First-principles data

formula  space group  case  experimental value  functional  result
LaRuRhAs2  I-4m2  -  -  r2SCAN  ΔE_hull 32 meV per atom; atomisation energy per atom 5.22 eV/atom; DOS at EF 0.42 per eV per atom; unrenormalised electronic heat capacity coefficient 4.95 mJ/(mol K²); volumetric mass density 8.47 g/cc
SC16 GaAs  Pa-3  -  GaAs (F-43m): standard entropy = 64.2 J/(mol K) (298 K)  r2SCAN  vibrational entropy S_vib at T = 50 K 7.2 J/(mol K); vibrational entropy S_vib at T = 100 K 22.6 J/(mol K); vibrational entropy S_vib at T = 200 K 49.0 J/(mol K); vibrational entropy S_vib at T = 298 K 67.0 J/(mol K); vibrational entropy S_vib at T = 600 K 100.8 J/(mol K); vibrational entropy S_vib at T = 1000 K 126.0 J/(mol K)
orthorhombic BaNi2P4  -  -  -  r2SCAN  molar heat capacity at constant volume at 50 K 32.2 J/(mol K); molar heat capacity at constant volume at 100 K 79.8 J/(mol K); molar heat capacity at constant volume at 200 K 133.7 J/(mol K); molar heat capacity at constant volume at 298 K 153.3 J/(mol K); molar heat capacity at constant volume at 600 K 168.7 J/(mol K); molar heat capacity at constant volume at 1000 K 172.2 J/(mol K)
Cr6CN  P-1, #2  -  -  r2SCAN  ΔE_hull 151 meV per atom; atomisation energy per atom 4.23 eV/atom; DOS at EF 0.26 per eV per atom; unrenormalised electronic heat capacity coefficient 4.88 mJ/(mol K²); volumetric mass density 6.23 g/cc
V2Ir3Pt  Cmmm, #65  -  -  r2SCAN  ΔE_hull 75 meV per atom; atomisation energy per atom 6.59 eV/atom; DOS at EF 0.63 per eV per atom; unrenormalised electronic heat capacity coefficient 8.88 mJ/(mol K²); volumetric mass density 17.29 g/cc; formation energy with SOC -0.519 eV/atom
La2Ni2SnSiP2  P4mm  -  -  PBEsol+DMFT  γ 11.600 mJ/(mol K²)
AgCuSb2Te2S2  Cmc21, #36  -  -  r2SCAN+rVV10, harmonic, at constant volume  r2SCAN harmonic phonon heat capacity at 298 K 191.2 J/(mol K)
TiRuRh6  P4/mmm  -  -  r2SCAN  ΔE_hull 50 meV per atom; atomisation energy per atom 5.75 eV/atom; DOS at EF 0.82 per eV per atom; unrenormalised electronic heat capacity coefficient 15.44 mJ/(mol K²); volumetric mass density 11.47 g/cc
CoPtCu10  C2/m, #12  -  -  PBEsol+DMFT  γ 52.49 mJ/(mol K²)
Mg2InGe  P21/m  -  -  r2SCAN  ΔE_hull 143 meV per atom; atomisation energy per atom 2.55 eV/atom; DOS at EF 0.26 per eV per atom; unrenormalised electronic heat capacity coefficient 2.44 mJ/(mol K²); volumetric mass density 4.57 g/cc
Zr3Ni4Bi2Sb2  I-42m  -  -  r2SCAN  vibrational entropy S_vib at T = 50 K 34 J/(mol K); vibrational entropy S_vib at T = 100 K 121 J/(mol K); vibrational entropy S_vib at T = 200 K 268 J/(mol K); vibrational entropy S_vib at T = 298 K 370 J/(mol K); vibrational entropy S_vib at T = 600 K 556 J/(mol K); vibrational entropy S_vib at T = 1000 K 694 J/(mol K)
Ag9Zn2Ga  P4/mmm, #123  -  -  r2SCAN  ΔE_hull 26 meV per atom; atomisation energy per atom 2.63 eV/atom; DOS at EF 0.28 per eV per atom; unrenormalised electronic heat capacity coefficient 7.9 mJ/(mol K²); volumetric mass density 9.75 g/cc
nickel monosilicide (NiSi)  P4/nmm, #129  with the lattice vectors of PdSi  unstrained NiSi (Pnma): Sommerfeld coefficient = 1.73 mJ/(mol K²)  PBEsol+DMFT  γ 2.112 mJ/(mol K²)
Sc3ZrSi8  Pmm2, #25  -  -  r2SCAN  ΔE_hull 49 meV per atom; atomisation energy per atom 5.14 eV/atom; DOS at EF 0.30 per eV per atom; unrenormalised electronic heat capacity coefficient 8.4 mJ/(mol K²); volumetric mass density 3.71 g/cc
ZrIrGa2  Cmcm  -  -  r2SCAN  ΔE_hull 25 meV per atom; atomisation energy per atom 5.39 eV/atom; DOS at EF 0.37 per eV per atom; unrenormalised electronic heat capacity coefficient 3.52 mJ/(mol K²); volumetric mass density 10.57 g/cc; formation energy with SOC -0.764 eV/atom
MoCoFe2  P4/mmm  -  -  PBEsol+DMFT  γ 20.340 mJ/(mol K²)
Cu3Fe(PO4)4  Pm, #6  -  -  r2SCAN+U  ΔE_hull 130 meV per atom; DOS at EF 0.15 per eV per atom; unrenormalised electronic heat capacity coefficient 8.4 mJ/(mol K²); volumetric mass density 3.50 g/cc
D022 TaNi3  -  -  -  PBEsol+DMFT  γ 3.968 mJ/(mol K²)
ScGaS3  Pnma  -  -  r2SCAN  vibrational entropy S_vib at T = 50 K 11.5 J/(mol K); vibrational entropy S_vib at T = 100 K 39.0 J/(mol K); vibrational entropy S_vib at T = 200 K 94.0 J/(mol K); vibrational entropy S_vib at T = 298 K 136.0 J/(mol K); vibrational entropy S_vib at T = 600 K 217.5 J/(mol K); vibrational entropy S_vib at T = 1000 K 280.0 J/(mol K)
V6WSn  Pm-3, #200  -  -  PBEsol+DMFT  γ 18.784 mJ/(mol K²)
Ca3Zn3Ga2  Cmcm, #63  -  -  r2SCAN  ΔE_hull 25 meV per atom; atomisation energy per atom 2.46 eV/atom; DOS at EF 0.51 per eV per atom; unrenormalised electronic heat capacity coefficient 9.60 mJ/(mol K²); volumetric mass density 4.28 g/cc
Ca2LaInN  P4/mmm, #123  -  -  r2SCAN+rVV10  ΔE_hull 12 meV per atom; atomisation energy per atom 4.15 eV/atom; DOS at EF 0.67 per eV per atom; unrenormalised electronic heat capacity coefficient 7.95 mJ/(mol K²); volumetric mass density 4.67 g/cc
Y5Mg4Pt2  Pbam, #55  -  -  r2SCAN  ΔE_hull 0.0 meV per atom; atomisation energy per atom 4.14 eV/atom; DOS at EF 0.88 per eV per atom; unrenormalised electronic heat capacity coefficient 22.9 mJ/(mol K²); volumetric mass density 5.60 g/cc; formation energy with SOC -0.601 eV/atom
Zn-substituted AuSn (5 of 10 Sn sites)  -  -  -  r2SCAN  relative volume change upon formation from the pure elements 4.51 %; ΔHf -0.167 eV/atom; energy relative to competing phases 0.040 eV/atom
wurtzite zinc(II) selenide (ZnSe)  -  -  ZnSe (F-43m): linear thermal expansion coefficient = 7.1 10⁻⁶/K (273 K), linear thermal expansion coefficient = 7.7 10⁻⁶/K; ZnSe (cubic, F-43m): linear thermal expansion coefficient = 7 10⁻⁶/K; ZnSe (sphalerite, F-43m): heat capacity = 49 J/(mol K); ZnSe (zincblende, F-43m): Grüneisen parameter = 0 (low-temperature limit, from thermal expansion)  LDA  lowest zone-center optical phonon frequency (negative if imaginary) 55.70 1/cm; average linear thermal expansion coefficient at 300 K 6.508 ×10⁻⁶ K⁻¹; basal-plane linear expansion coefficient α⊥ at 300 K 6.671 ×10⁻⁶ K⁻¹; linear expansion coefficient α∥c at 300 K 6.184 ×10⁻⁶ K⁻¹; Grüneisen parameter at 300 K 0.769; Cp(300 K) 47.34 J/(mol K)
Li5Mn3(PO4)4  Pm, #6  -  -  r2SCAN+U  ΔE_hull 16 meV per atom; DOS at EF 0.13 per eV per atom; unrenormalised electronic heat capacity coefficient 8.4 mJ/(mol K²); volumetric mass density 3.32 g/cc
TiTa  P21/m, #11  -  -  r2SCAN  ΔE_hull 57 meV per atom; atomisation energy per atom 6.27 eV/atom; DOS at EF 1.10 per eV per atom; unrenormalised electronic heat capacity coefficient 5.20 mJ/(mol K²); volumetric mass density 10.78 g/cc; formation energy with SOC 0.048 eV/atom
hafnium monosilicide (HfSi)  Fm-3m, #225  -  -  PET-OMAD-S (machine-learned potential)  average linear thermal expansion coefficient at 300 K 7.335 ×10⁻⁶ K⁻¹; Grüneisen parameter at 300 K 1.339; Cp(300 K) 44.84 J/(mol K); entropy at 298.15 K 59.72 J/(mol K)
MgNi4O8  R-3m, #166  -  -  harmonic phonons (r2SCAN+U, with PBEsol+U's Born charges)  ratio of upper to lower edge of the lowest phonon band gap (r2SCAN+U, 1 if no gap) 1; vibrational zero-point energy at the r2SCAN+U level 82.2 meV per atom; S_vib (298 K, r2SCAN+U) 172 J/(mol K); harmonic lattice specific heat at T = 298 K at the r²SCAN+U level 221 J/(mol K)
SrPtAl  Pbcm  -  -  r2SCAN  ΔE_hull 16 meV per atom; atomisation energy per atom 4.62 eV/atom; DOS at EF 0.41 per eV per atom; unrenormalised electronic heat capacity coefficient 2.91 mJ/(mol K²); volumetric mass density 7.48 g/cc; formation energy with SOC -0.910 eV/atom
La2ReO5  I4/m, #87  -  -  r2SCAN  vibrational entropy S_vib at T = 50 K 14.4 J/(mol K); vibrational entropy S_vib at T = 100 K 51.2 J/(mol K); vibrational entropy S_vib at T = 200 K 124.8 J/(mol K); vibrational entropy S_vib at T = 298 K 184.0 J/(mol K); vibrational entropy S_vib at T = 600 K 308.0 J/(mol K); vibrational entropy S_vib at T = 1000 K 406.4 J/(mol K)
Sc2HfTaN4  P2/m  -  -  r2SCAN  ΔE_hull 80 meV per atom; atomisation energy per atom 7.10 eV/atom; DOS at EF 0.29 per eV per atom; unrenormalised electronic heat capacity coefficient 5.52 mJ/(mol K²); volumetric mass density 9.43 g/cc; formation energy with SOC -1.905 eV/atom